First-principles data

Calculations on CdCl2-type NiCl2 (space group R-3m) with B3LYP (remark: it relaxed far from the starting structure) yield an a-axis length of 3.555 Å and a lattice constant c of 25.580 Å. In experiments on it, a = 3.48 Å.
With r2SCAN meta-GGA, we obtain for Hg6S5Se (space group C222) a cell volume per atom of 26.6 A^3/atom.
Calculations on Ca2MgAs2 (space group Cmc21) (at 600 K) with r2SCAN+rVV10 yield a lattice thermal conductivity κL of 1.6 W m⁻¹ K⁻¹, a lattice thermal conductivity without isotope scattering of 1.7 W m⁻¹ K⁻¹, a phonon thermal conductivity for a grain size of 100 nm of 1.4 W m⁻¹ K⁻¹, a lattice thermal diffusivity of 1.0 mm²/s, a volumetric heat capacity at constant volume of 1.63 MJ/(m³ K) and an anharmonic linewidth/frequency (heat-capacity-weighted, %) of 3.2.
With r2SCAN meta-GGA, we obtain for layered perovskite KLaTiO4 a Fröhlich coupling constant α for holes of 9.27 and an average longitudinal optical (LO) phonon energy of 64 meV.
Calculations on P63/mmc PtSb(10-10) on Pm-3m YPd3(100) with r2SCAN+rVV10 yield a work of interfacial separation of 2.41 J/m2, a shortest interatomic distance across the interface of 2.47 Å and a CPD of -0.22 eV.
Calculations on Ir2PtNi (space group P4/mmm) with GGA-PBEsol yield an isotropic aggregate VP of 5.137 km/s, a polycrystalline shear wave velocity of 2.747 km/s and a Debye temperature (elastic) of 384.8 K.
With r2SCAN with HSE06 band edges, we obtain for an O monovacancy (V_O) in Na4MgTeO6 (space group C2) (4c site (0.23, 0.48, 0.3), most favorable growth conditions for this defect) (remark: further charges may be stable) a formation energy in the +2 charge state with the Fermi level at the valence band maximum of -3.08 eV, a formation energy in the +1 charge state with the Fermi level at the valence band maximum of -1.12 eV and a formation energy in the 0 charge state with the Fermi level at the valence band maximum of 1.35 eV.
Calculations on C22H32N12O10Zn (space group P-1) with r2SCAN+rVV10 yield a per-atom electron population of the occupied Zn(3d) states of 10, an occupied Zn 3d band center relative to the valence band maximum of -3.74 eV, a per-atom electron population of the occupied C(2p) states of 2.6, an occupied C 2p band center relative to the valence band maximum of -5.35 eV, a per-atom electron population of the occupied O(2p) states of 4.9 and an occupied O 2p band center relative to the valence band maximum of -3.80 eV.